With r2SCAN+rVV10, we obtain for C16H17ClN4OS [P-1] a field gradient Vzz (O) of -12.4 ×10²¹ V/m², a field gradient's asymmetry (O) of 0.78, a quadrupole coupling size (O) of 7.70 MHz, a highest NQR line (O) of 2.11 MHz, a field gradient Vzz (S) of 19.1 ×10²¹ V/m² and a field gradient's asymmetry (S) of 0.85. With r2SCAN+U, we obtain for TlVF4 [P2_1/m, monoclinic] a hole mass (along c) of 17 m_e and a hole mass (along b) of 38 m_e. Calculations on Ca2LaSi4 [Immm, orthorhombic] with DFT-r2SCAN yield a volume of 22.7 Å³/atom. Calculations on Ba4H4ICl3 [P4mm, tetragonal] with r2SCAN+rVV10 yield an electron density of states mass of 0.75 m_e, an effective density of conduction states at 300 K of 1.6e+19 per cm³, a distance to the next conduction band of 0.51 eV, a hole mass of 2.1 m_e, a hole density of states mass of 2.9 m_e and an effective density of valence states at 300 K of 1.3e+20 per cm³. With r2SCAN+rVV10, we obtain for RbGaCl3 [P21/c] a band centre from the valence band top (filled shells, Cl 3p) of -2.18 eV. Calculations on C30H28N2O14Zn3 [P-1, triclinic] with r2SCAN+rVV10 yield an electron density of states mass of 13 m_e, an effective density of conduction states at 300 K of 1.2e+21 per cm³, a distance to the next conduction band of 0.06 eV, a hole density of states mass of 12 m_e, an effective density of valence states at 300 K of 1e+21 per cm³ and a distance to the next valence band of 0.15 eV. With the RPA on formation and cohesion (on r2SCAN's orbitals), we obtain for SbBr [P21/m] a formation energy by the RPA of -0.37 eV per atom and a cohesive energy by the RPA of 2.32 eV per atom. Calculations on TaNi8 [I4/mmm, tetragonal] with DFT-r2SCAN yield a site moments (Ta) of -0.10 μB. With CHGNet 0.3.0 (machine-learned potential), we obtain for ilmenite-type CaSnO3 a volume of 13.9 Å³/atom. In the lab, it shows a volume of 13.29 Å³/atom (diffraction). With DFT-HSE06, we obtain for Zn3Al2Te6 [R3, rhombohedral] a theoretical least direct gap of 2.46 eV. With DFT-r2SCAN, we obtain for ZrTiGa [P63/mmc] a states at the Fermi level of 0.85 per eV per atom. Calculations on VWGe4 [C2/m, monoclinic] with PET-MAD-S 1.6 (machine-learned potential) yield a lowest optical phonon at the zone centre (negative if imaginary) of 135.2 cm⁻¹. Calculations on V4GaGe [P4/mmm, tetragonal] with DFT-r2SCAN yield a magnetic moment of 0.00 μB/atom. Calculations on Y2AgSn [Fm-3m] with SCAN yield a density of states within about 0.2 eV of the Fermi level of 0.843 states/eV per atom and a mean Fermi velocity of 2.880 10⁵ m/s. With DFT-r2SCAN, we obtain for Sr3N2 [R-3c] a volume of 22.5 Å³/atom. With DFT-r2SCAN, we obtain for Hf2Zr3Zn3 [Immm] an elastic constant (C11) of 151 GPa, an elastic constant (C12) of 93.2 GPa, an elastic constant (C13) of 88.2 GPa, an elastic constant (C22) of 165 GPa, an elastic constant (C23) of 55.1 GPa and an elastic constant (C33) of 198 GPa.